Simulation summary

Crystal & Symmetry & Method & Result & expt. \\
\hline
Cs2HgO2 & I4/mmm & DFT (r2SCAN) & mean atomic volume 28 Å³/atom & volume 27.46 Å³/atom (diffraction) \\
cesium hexachloroantimonate & C2/c, no. 15 & r²SCAN+rVV10 & highest Γ-point phonon frequency without LO–TO splitting 350 1/cm; wavenumber of the most intense Raman band in the 120–400 cm⁻¹ region 321 1/cm; Raman scattering efficiency of the strongest peak in the 120–400 cm⁻¹ range 958.2 10⁻⁹ per cm and steradian; Raman efficiency summed over all non-longitudinal modes between 120 and 400 cm⁻¹ 1438.3 10⁻⁹ per cm and steradian; integrated intensity of the strongest Raman peak between 120 and 400 cm⁻¹ relative to the whole spectrum 64 % & - \\
Cu$_{2}$Li$_{3}$P$_{2}$ & R$\bar{3}$m, no. 166 & r²SCAN, from the optical spectrum & intraband plasma frequency 4.43 eV & - \\
VLaSrO$_{4}$ & I4mm, no. 107 & r²SCAN+U & calculated smallest direct gap 0.73 eV & - \\